Simulation summary

Calculations on FeO8P2SrZn (P-1) with r²SCAN+U yield an EFG V_zz (Sr) of -7.87 ×10²¹ V/m², a quadrupole asymmetry parameter for strontium of 0.60, an abs(C_Q) for Sr of 58.0 MHz, a highest NQR transition frequency for Sr of 9.39 MHz, an EFG V_zz (Zn) of -5.61 ×10²¹ V/m² and a quadrupole asymmetry parameter for zinc of 0.33.

With MACE-MPA-0 (machine-learned potential), we obtain for Nb3Sc4Se (Cmmm) a lowest optical phonon frequency at Γ (imaginary shown as negative) of -88.49 1/cm.

With r²SCAN, we obtain for Nb2Ni2Sn (Cmmm) a worst-axis resistivity scaling figure of merit ρ_0 × λ of 20.5 ×10⁻¹⁶ Ω m².

Calculations on BaBi2MgSr (Cmc21) with HSE06+SOC yield a σ_cc/τ at zero doping and T = 300 K of 0.0024 ×10¹⁸ per Ω m s, a σ_cc/τ at zero doping and T = 600 K of 0.12 ×10¹⁸ per Ω m s and a σ_cc/τ at zero doping and T = 900 K of 0.55 ×10¹⁸ per Ω m s.

With r²SCAN, we obtain for AsPd (P63/mmc) a spectral width of the hyperbolic regime of 0.00 eV and a mean interband ε″ (800–2500 nm) of 41.

With r²SCAN, we obtain for As2SSc6 (C2/m) a Sc-3d N(E_F) per eV per Sc atom of 0.80, an As-4s N(E_F) per eV per As atom of 0.005, an As-4p N(E_F) per eV per As atom of 0.054 and a S-3p N(E_F) per eV per S atom of 0.032.

With HISS, we obtain for the (100) surface of Cd4SSe2Te (I-42m) (9.2 Å film) (remark: doubtful: the cell's symmetry or starting geometry may have kept it from a lower structure) a theoretical energy band gap of 1.23 eV.

Calculations on cubic PdCu3(110) on a monoclinic ScAl3N4(010) [wurtzite (11-20)] substrate with r²SCAN+rVV10 with HSE06 band edges (remark: this method failed a lab check: a barrier's change between two metals on one substrate) yield an n-type barrier height of 2.65 eV and a p-type barrier height of 2.39 eV.

Calculations on N2SeTe2Y4 (C2/m) with HSE06+SOC yield an intrinsic carrier concentration at 600 K of 3.3e+15 cm^-3 and an intrinsic carrier concentration at 900 K of 2e+17 cm^-3.

Calculations on InPd7Si2 (I4/mmm) with r²SCAN yield a real part of the dielectric constant at a wavelength of 633 nm of -6.5 and an imaginary part of the dielectric function at 633 nm of 19.

With r²SCAN+U, we obtain for AuCrF6 (R-3) (at 600 K) a 100 × F_cubic/F_harmonic at classical thermal displacements of 30, a four-phonon share of heat-carrying phonon scattering in per cent of 18 and a wave-like tunneling share of κ_L in percent of 11.

With r²SCAN, we obtain for V4MoMn (P4/mmm) an EFG V_zz (Mo) of -0.87 ×10²¹ V/m², a quadrupole asymmetry parameter for molybdenum of 0.00, an abs(C_Q) for Mo of 0.460 MHz, a highest NQR transition frequency for Mo of 0.138 MHz, an EFG V_zz (Mn) of -2.00 ×10²¹ V/m² and a quadrupole asymmetry parameter for manganese of 0.00.

Calculations on Mn3O8Sn (P63mc) with HSE yield a theoretical direct band gap of 3.38 eV and a theoretical E_g^SOC of 3.35 eV.

Calculations on MgZrAuPd (F-43m) with PET-OMat-S (machine-learned potential) (remark: without LO-TO splitting) yield a highest optical phonon frequency at Γ of 237 1/cm.

Calculations on Ag5Ca6In (Cmmm) with r²SCAN yield an average Bader charge of Ca of 1.33 e, an average Bader charge of Ag of -1.31 e and an average Bader charge of In of -1.44 e.

With r²SCAN, we obtain for GaRhZr6 (R-3) a Zr-4d N(E_F) per eV per Zr atom of 1.19, a Rh-4d N(E_F) per eV per Rh atom of 0.43, a Ga-4s N(E_F) per eV per Ga atom of 0.027 and a Ga-4p N(E_F) per eV per Ga atom of 0.21.

With r²SCAN+rVV10, we obtain for a random solid solution of Pb0.733Hg0.267Te (Fm-3m) a formation enthalpy of -0.35 eV atom⁻¹.

With r²SCAN, we obtain for Cl2O2Pu (Pnma) a magnetization M of 0.40 μ_B/atom.

With r²SCAN, we obtain for CuNi3 (Cmmm) a color coordinate L* of 86, an a* of 0.00, a color parameter b* of 3 and a CIE 1976 a,b chroma of 3.

Calculations on BaCuS2TeY (Cmcm) with r²SCAN+rVV10 (remark: has imaginary modes) yield a wavenumber of the most imaginary phonon mode of -27 1/cm, a frequency of the highest phonon mode of 291 1/cm and a highest LO phonon frequency at Γ of 291 1/cm.

Calculations on Cu2GdO2ScSe2 (P4mm) with r²SCAN yield an effective mass of electrons in the (001) plane of 2.6 m0 and an electron mass parallel to the c-axis of 0.67 m0.

Calculations on CsHgSbTe3 (Cmc21) with r²SCAN+rVV10 yield an average Bader volume of Cs of 38.8 Å^3, an average Bader volume of Hg of 26.4 Å^3, an average Bader volume of Sb of 25.2 Å^3 and an average Bader volume of Te of 43.0 Å^3.

With r²SCANh, we obtain for O48Pb16PdTi12Zr3 (I4mm) a formation enthalpy of -2.46 eV atom⁻¹.

Calculations on cubic thoria (-1.5% uniaxial strain along [111]) with HSE yield a theoretical energy band gap of 6.16 eV. In experiments on unstrained ThO2 (fluorite (cubic), Fm-3m), the band gap is 5.4 eV (single crystal, spectroscopic ellipsometry).

Calculations on Cd2CuGaTe4 (Pmn21) with HSE (remark: doubtful) yield a k at 589 nm of 0.311.

Calculations on Ge4La3 (Cmcm) with r²SCAN yield an electron occupation of the 4p subshell per germanium atom of 2.7 and a mean energy of the filled germanium 4p states measured from the Fermi level of -2.06 eV.

Calculations on Zr3CAs (Cmcm) with r²SCAN (remark: metallic, and in good metals electrons carry most of the heat) yield a K/μ of 1.61, a compressional wave velocity of 6.45 km/s, a shear sound velocity of 3.76 km/s, an average sound speed v_avg of 4.17 km/s, a Θ_D of 480 K and a theoretical minimum κ_L of 1.2 W/m·K.

With HSE, we obtain for Rb2PdOSe (Imm2) (+3.6% shear strain between [010] and [001]) a mean NN distance of 2.488 angstrom, a shortest bond length from Pd to its first coordination sphere of 2.169 angstrom and a maximum distance from Pd to its first-shell neighbors of 2.403 angstrom.

Calculations on C3Nb2Ti (C2/m) with GGA-PBEsol yield a formation enthalpy of -0.74 eV atom⁻¹.

With r²SCAN+U+rVV10, we obtain for F2Ni6O5 (R-3m) a magnetization M of 0.00 μ_B/atom.

With r²SCAN, we obtain for the ordered Hf0.5Ti0.5Ru (101) surface (P4/mmm) a work function of 3.85 eV.

With r²SCAN, we obtain for Mn4TaZr (F-43m) (remark: doubtful) a lowest optical phonon frequency at Γ (imaginary shown as negative) of 145.9 1/cm.